Computed values

Calculations on monoclinic gadolinium zirconate (space group No. 12) (at 600 K) with r²SCAN yield a median phonon MFP for thermal transport of 14 nm, a median v_g of heat-carrying phonons of 2.8 km s⁻¹ and a median τ of heat-carrying phonons of 4.9 ps.

Calculations on Ge vacancy in Al2GeSe (space group I-42d) with r2SCAN with HSE06 band edges (remark: further charges may be stable) yield an E_ZPL (hole capture, initial charge -2) of 1.07 eV, a structural relaxation energy after a defect of charge -2 captures a hole of 0.15 eV, an average phonon energy ⟨ħω⟩ for hole trapping at a defect of charge -2 of 42 meV, a classical hole capture barrier (q = -2) of 1.45 eV, an emission peak energy for radiative hole capture in charge state -2 of 0.93 eV and a full width at half maximum of the emission band at 300 K for hole capture at charge -2 of 0.23 eV.

When YTaO4 (P2/c) is measured, the volume is 12.22 Å³/atom (diffraction). With LDA, we obtain for tetragonal yttrium tantalate (space group No. 119) a volume per atom of 14.3 Å³/atom.

With r²SCAN, we obtain for tetragonal intermetallic ErTi2Ga4 (space group No. 139) a principal component of the electric field gradient at the titanium site of -2.50 ×10²¹ V/m², a η_Q(Ti) of 0.00, a magnitude of the Ti quadrupole coupling constant of 14.9 MHz, a highest Ti NQR frequency of 3.20 MHz, a principal component of the electric field gradient at the gallium site of -6.65 ×10²¹ V/m² and a η_Q(Ga) of 0.37.

With r2SCAN+rVV10, we obtain for orthorhombic Br1 Cu1 Se3 (space group No. 53) a cohesive energy (E_c) of 2.92 eV atom⁻¹.

With r2SCAN+rVV10, we obtain for orthorhombic rubidium tetrachlorozincate (010) grown on antiperovskite Sr3BiN(110) an interface separation energy of 0.399 J/m², a minimum distance across the interface d_min of 2.99 Å and an interface dipole potential step ΔV of 0.757 eV.

With r2SCAN+rVV10, we obtain for orthorhombic cesium yttrium mercury selenide (CsYHgSe3) (space group No. 63) an RMS atomic displacement (Cs, a axis, 298 K) of 0.145 Å, a b-axis RMS displacement of Cs at 298 K of 0.134 Å, an rms displacement of Cs along c at 298 K of 0.178 Å, an RMS atomic displacement (Y, a axis, 298 K) of 0.096 Å, a b-axis RMS displacement of Y at 298 K of 0.124 Å and an rms displacement of Y along c at 298 K of 0.100 Å.

Calculations on HoRh4B4 (space group P42/nmc) with r²SCAN yield a second-order elastic constant C11 of 442 GPa, a second-order elastic constant C12 of 144 GPa, a second-order elastic constant C13 of 155 GPa, a second-order elastic constant C33 of 426 GPa, a second-order elastic constant C44 of 75.1 GPa and a second-order elastic constant C66 of 97.0 GPa.

With r2SCAN+rVV10, we obtain for tetragonal europium actinium sulfide (EuAcS2) (space group No. 123) a lightness (L*) of 51, an a* coordinate in CIELAB color space of 33, a b* value of 38 and a CIE 1976 a,b chroma of 50.

Calculations on a Mg-on-Sc substitution (Mg_Sc) in cubic yttrium scandium oxide (Y3ScO6) (space group No. 206) with r2SCAN with HSE06 band edges yield a zero-phonon transition energy for electron capture by the q = 0 defect of 4.35 eV, a Franck–Condon shift for electron capture at charge 0 of 1.23 eV, an avg. phonon energy (e⁻ capture at q = 0) of 54 meV, a lower limit of the Huang-Rhys parameter for electron capture at q = 0 of 22.7, a classical ΔE_b for nonradiative electron capture at charge 0 of 1.99 eV and an emission maximum assuming radiative electron capture by a center of charge 0 of 3.12 eV.

Calculations on SrCaGe2N4 (space group I-4) with r²SCAN (remark: signs depend on the cell's orientation) yield an ionic contribution to the electro-optic coefficient r63 of -1.94 pm/V, an ionic contribution to the electro-optic coefficient r41 of -0.76 pm/V, an ionic contribution to the electro-optic coefficient r51 of 0.20 pm/V and an ionic contribution to the electro-optic coefficient r13 of 0.04 pm/V.

With r²SCAN, we obtain for Sn-119 Moessbauer spectrometry of tetragonal intermetallic La2Pt4AgSn3 (space group No. 115) a mean IS (vs. CaSnO3 or SnO2) of 1.58 mm/s.

Calculations on RbPd2F5 (space group Imma) with r²SCAN yield a B/G of 2.79, a longitudinal elastic wave velocity (v_l) of 3.34 km s⁻¹, a shear wave velocity of 1.65 km s⁻¹, an average sound speed v_avg of 1.85 km s⁻¹, a T_Debye of 217 K and a minimal lattice thermal conductivity (k_min) of 0.58 W/(m·K).

Calculations on tetragonal intermetallic Mg4InSn (space group No. 123) with r²SCAN yield a DOS(E_F) (with SOC) of 0.27 per eV per atom.

With r²SCAN, we obtain for orthorhombic zinc monoarsenide (space group No. 61) an average volume of zinc atoms by Bader partitioning of 14.9 Å^3 and an average volume of arsenic atoms by Bader partitioning of 24.0 Å^3.

Calculations on C24H34CoN2O10 (space group P-1) with r2SCAN+rVV10 yield a 2p orbital population per N atom (occupied states) of 3.2, a normalized first moment of the occupied N 2p projected density of states about the VBM of -4.96 eV, a 1s orbital population per H atom (occupied states) of 0.6, a normalized first moment of the occupied H 1s projected density of states about the VBM of -6.22 eV, a 3d orbital population per Co atom (occupied states) of 7.2 and a normalized first moment of the occupied Co 3d projected density of states about the VBM of -1.68 eV.